Calculated properties

Within r²SCAN, hexagonal Rb₂Zr₂₁O₆N₁₈ (P6̄2m, no. 189) is found to have a shear modulus of 96 GPa and a modulus of elasticity of 243 GPa. Within r²SCAN, tetragonal Y₂PdN₂ (I4/mmm, no. 139) is found to have a shear modulus of 85.2 GPa, a modulus of elasticity of 215 GPa, a Poisson's ratio ν of 0.26, a ρ_calc of 6.87 g/cm^3, a bulk modulus (K) of 152 GPa and a Ranganathan–Ostoja-Starzewski anisotropy index of 0.72. orthorhombic C₃H₆ClN₃O₄ (Cmc2₁, no. 36) was studied in r2SCAN+rVV10, where its shear modulus equals 10.3 GPa, its modulus of elasticity equals 26.3 GPa, its Poisson's ratio ν equals 0.28, its ρ_calc equals 1.85 g/cm^3, its bulk modulus (K) equals 19.8 GPa and its Ranganathan–Ostoja-Starzewski anisotropy index equals 0.24. Within r²SCAN, monoclinic Y₅Sc₄Al₄ (C2/m, no. 12) is found to have a shear modulus of 32.8 GPa, a modulus of elasticity of 83.1 GPa, a Poisson's ratio ν of 0.27, a ρ_calc of 3.68 g/cm^3, a bulk modulus (K) of 58.8 GPa and a Ranganathan–Ostoja-Starzewski anisotropy index of 1.5. Within r²SCAN, orthorhombic Pr₃SbO₇ (Cmcm, no. 63) is found to have a shear modulus of 75.7 GPa, a modulus of elasticity of 192 GPa, a Poisson's ratio ν of 0.27, a ρ_calc of 6.73 g/cm^3, a bulk modulus (K) of 133 GPa and a Ranganathan–Ostoja-Starzewski anisotropy index of 0.29. Ti2MoAl (P4/mmm) was studied in r²SCAN, where its shear modulus equals 64 GPa and its modulus of elasticity equals 166 GPa. hexagonal Ce₂Mn₃Cu₉As₇ (P6̄, no. 174) was studied in r²SCAN, where its shear modulus equals 45 GPa. orthorhombic NbNiAs₂ (Pnma, no. 62) was studied in r²SCAN, where its shear modulus equals 84 GPa and its modulus of elasticity equals 215 GPa. Within r²SCAN, tetragonal Sc₃Ir₂Pt (P4/mmm, no. 123) is found to have a shear modulus of 66.2 GPa, a modulus of elasticity of 176 GPa, a Poisson's ratio ν of 0.33, a ρ_calc of 11.7 g/cm^3, a bulk modulus (K) of 169 GPa and a Ranganathan–Ostoja-Starzewski anisotropy index of 0.28. Within r²SCAN, Zr3Ru2OsB3 (P2/m) is found to have a shear modulus of 150 GPa and a modulus of elasticity of 372 GPa. tetragonal V₂RhAl₂ (I4/mmm, no. 139) was studied in r²SCAN, where its shear modulus equals 105 GPa, its modulus of elasticity equals 263 GPa, its Poisson's ratio ν equals 0.26, its ρ_calc equals 6.27 g/cm^3, its bulk modulus (K) equals 179 GPa and its Ranganathan–Ostoja-Starzewski anisotropy index equals 0.16. orthorhombic Ba₂Pt₃Zn (Pmm2, no. 25) was studied in r²SCAN, where its shear modulus equals 24.9 GPa, its modulus of elasticity equals 66.7 GPa, its Poisson's ratio ν equals 0.34, its ρ_calc equals 9.83 g/cm^3, its bulk modulus (K) equals 64.8 GPa and its Ranganathan–Ostoja-Starzewski anisotropy index equals 0.39. Within GGA-PBEsol, Ti2Ta2WN6 (C2/m) is found to have a shear modulus of 176 GPa and a modulus of elasticity of 444 GPa. Within r²SCAN, tetragonal Y₂ScZn₂ (P4/mbm, no. 127) is found to have a shear modulus of 30.4 GPa, a modulus of elasticity of 78.5 GPa, a Poisson's ratio ν of 0.29, a ρ_calc of 4.94 g/cm^3, a bulk modulus (K) of 63.4 GPa and a Ranganathan–Ostoja-Starzewski anisotropy index of 0.45. In the lab, Hf (P63/mmc) shows a Young's modulus of 142.9 GPa (single crystal, Hill average of measured single-crystal constants). In the lab, Hf (hcp, P63/mmc) shows a shear modulus of 56 GPa. Within r²SCAN, omega-hafnium is found to have a shear modulus of 69 GPa and a modulus of elasticity of 171 GPa. tetragonal La₂Ni₃CuGe₄ (P4̄m2, no. 115) was studied in r²SCAN, where its shear modulus equals 58.5 GPa, its modulus of elasticity equals 150 GPa, its Poisson's ratio ν equals 0.29, its ρ_calc equals 7.76 g/cm^3, its bulk modulus (K) equals 117 GPa and its Ranganathan–Ostoja-Starzewski anisotropy index equals 0.35. Within r²SCAN, orthorhombic Y₆Mg₅Sb (Cmmm, no. 65) is found to have a shear modulus of 29.0 GPa, a modulus of elasticity of 72.6 GPa, a Poisson's ratio ν of 0.25, a ρ_calc of 3.97 g/cm^3, a bulk modulus (K) of 48.6 GPa and a Ranganathan–Ostoja-Starzewski anisotropy index of 2.2. Within r²SCAN, cubic MnFe₂ (Fd3̄m, no. 227) is found to have a shear modulus of 74 GPa and a modulus of elasticity of 184 GPa. In the lab, Sn4P3 (R-3m) shows a density of 5.87 g/cm³ (As3Sn4 type, X-ray diffraction). Within r²SCAN, rhombohedral tetratin triphosphide (R3̄m, no. 166) is found to have a shear modulus of 41.0 GPa, a modulus of elasticity of 98.3 GPa, a Poisson's ratio ν of 0.20, a ρ_calc of 5.78 g/cm^3, a bulk modulus (K) of 53.1 GPa and a Ranganathan–Ostoja-Starzewski anisotropy index of 0.45. Within r²SCAN, rhombohedral Zr₃N (R3̄c, no. 167) is found to have a shear modulus of 69 GPa and a modulus of elasticity of 179 GPa. Within r²SCAN, tetragonal Y₂Zn₄Ga₃Al (P4̄m2, no. 115) is found to have a shear modulus of 56.1 GPa, a modulus of elasticity of 139 GPa, a Poisson's ratio ν of 0.24, a ρ_calc of 6.26 g/cm^3, a bulk modulus (K) of 88.2 GPa and a Ranganathan–Ostoja-Starzewski anisotropy index of 0.09. Within r2SCAN+U, monoclinic Co(VO)₂(PO₄)₂ (P2₁/c, no. 14) is found to have a shear modulus of 58.5 GPa, a modulus of elasticity of 146 GPa, a Poisson's ratio ν of 0.25, a ρ_calc of 3.75 g/cm^3, a bulk modulus (K) of 87.6 GPa and a Ranganathan–Ostoja-Starzewski anisotropy index of 0.84. Within r²SCAN, Cs2PbGe (R3) is found to have a shear modulus of 4 GPa and a modulus of elasticity of 12 GPa. hexagonal CaAgAs (P6̄2m, no. 189) was studied in r²SCAN, where its shear modulus equals 40.5 GPa, its modulus of elasticity equals 101 GPa, its Poisson's ratio ν equals 0.25, its ρ_calc equals 5.77 g/cm^3, its bulk modulus (K) equals 66.6 GPa and its Ranganathan–Ostoja-Starzewski anisotropy index equals 0.01.